VNi₄Pd₃ intermetallic [I4/mmm] by DFT (r2SCAN) -> d ln M/d ln V 16.3, bulk modulus (K) 193 GPa
Zr₄PdAg intermetallic [Cmmm] by DFT (r2SCAN) -> resistivity × MFP, worst axis 24.0 ×10⁻¹⁶ Ω m²
magnesium oxide (MgO) [Fm3̄m], point defect Mn_Mg, in the growth environment that most promotes this defect by r2SCAN with HSE06 band edges -> formation energy E_f of the defect with charge +2 for a Fermi level at the top of the valence band -4.90 eV, formation energy E_f of the defect with charge +1 for a Fermi level at the top of the valence band -2.76 eV, formation energy E_f of the defect with charge 0 for a Fermi level at the top of the valence band 0.20 eV, formation energy E_f of the defect with charge -1 for a Fermi level at the top of the valence band 7.38 eV
HfPt6Zn5 [Cmmm] by DFT (r2SCAN) -> K_0 196 GPa
SrTiN2 [P4/nmm], Ti on Sr's site by r2SCAN with HSE06 band edges (remark: further charges may be stable) -> ε(2+/1+) − E_v 1.61 eV, E_c − ε(2+/1+) 0.35 eV
MnCo5Al6 [Cmmm], (100) surface by DFT (r2SCAN) -> specific surface energy 2.08 J m-2
Mo(110)/rhombohedral oxyfluoride-structured YOF(0001) stack by r2SCAN+rVV10 with HSE06 band edges -> Schottky barrier height for electrons 2.67 eV
CaAuBi₂ intermetallic [P4/nmm] by r2SCAN+rVV10 -> closest Au–Bi contact distance 2.95 Å, closest Ca–Au contact distance 3.22 Å, shortest Bi–Bi distance 3.29 Å
ZnGeF₆ [R3̄], hole carriers by r2SCAN + SOC (remark: The holes are so heavy that they may hop rather than move in bands, which the calculation assumes) -> thermopower at 300 K for a doping level of 1e+18 cm⁻³ 869 μV/K, thermopower at 300 K for a doping level of 1e+19 cm⁻³ 671 μV/K, thermopower at 300 K for a doping level of 1e+20 cm⁻³ 472 μV/K, thermopower at 300 K for a doping level of 1e+21 cm⁻³ 275 μV/K
low-temperature orthorhombic ammonia borane (NH₃BH₃) by r2SCAN+rVV10 -> density-of-states mass of conduction electrons 2.5 m_0, N_C (300 K) 9.8e+19 cm⁻³, energy of the next conduction band above the lowest one 0.00 eV, effective mass of a hole (m*_h) 2.1 m_0, valence-band density-of-states effective mass 2.1 m_0, N_v at 300 K 7.9e+19 cm⁻³
bismuth niobium oxide (BiNbO₄) [Pnna] by r2SCANh -> mean atomic volume 13.9 Å³/atom; vs observed: volume 13.83 Å³/atom (diffraction)
K₂UTe₃O₁₂ [R3̄m] by DFT (r2SCAN) -> DOS(E_F) (with SOC) 0.09 per eV per atom